At the r2SCAN+U level, Mn$_2$Li$_3$Sb$_3$O$_{12}$ (space group P1, triclinic) (remark: the magnetic order is undecided) shows a largest atomic moment of 4.17 μB, a magnetisation of 0.11 T and a lead of parallel spins over the best other order of -11 meV per magnetic atom. At the r2SCAN level, lithium sodium sulfate (space group P1, triclinic) shows a volume of 12.0 Å³/atom. Measurements on NaLiSO4 (P31c) find a volume of 11.83 Å³/atom (296 K, diffraction). At the r2SCAN level, Bi$_2$Lu$_4$O$_9$ (space group C2/m, monoclinic) shows a density of 10.04 g/cm³, an energy above competing phases of 57 meV/atom and a cohesive energy of 6.11 eV/atom. According to rVV10, a nanosheet of vanadyl molybdate (space group P4/n, tetragonal) (N = 2 layers) has a cleavage energy of 0.68 J/m2. At the r2SCAN+U level, potassium manganate (space group Cmcm, orthorhombic) shows a density of 2.65 g/cm³ and an energy above competing phases of 23 meV/atom. Measurements on K2MnO4 (Pnma) find a density of 2.8 g/cm³ (296 K). According to LDA, GeBi2Sb2Te7 (space group P3m1) has a calculated smallest direct gap of 0.208 eV. According to PBE, Ir$_3$Y$_2$Si$_5$ (space group Ibam, orthorhombic) has a density of 8.88 g/cm³, an energy above competing phases of -37 meV/atom, a cohesive energy of 6.30 eV/atom and a states at Fermi level of 0.37 per eV per atom. At the DD-r2SCANH with spin-orbit coupling level, La$_2$CaSe$_4$ (space group I$\bar{4}$2d, tetragonal) shows an excess of the least direct gap over the band gap by DD-r2SCANH of 0.00 eV. According to r2SCAN, RbPO3 (space group P21/c) has a volume of 16.6 Å³/atom. In experiments on it, the volume is 16.50 Å³/atom (diffraction). According to r2SCAN, CrGaRb$_2$I$_6$ (space group P$\bar{1}$, triclinic) has a net magnetic moment of 0.00 μB/atom. According to r2SCAN, Cr$_2$NiSe$_2$S$_2$ (space group C2/m, monoclinic) has a formation energy of -0.80 eV/atom. According to r2SCAN+rVV10, NbCuCl$_6$ (space group R3, rhombohedral) has a density of 3.21 g/cm³, an energy above competing phases of 5 meV/atom and a cohesive energy of 3.68 eV/atom.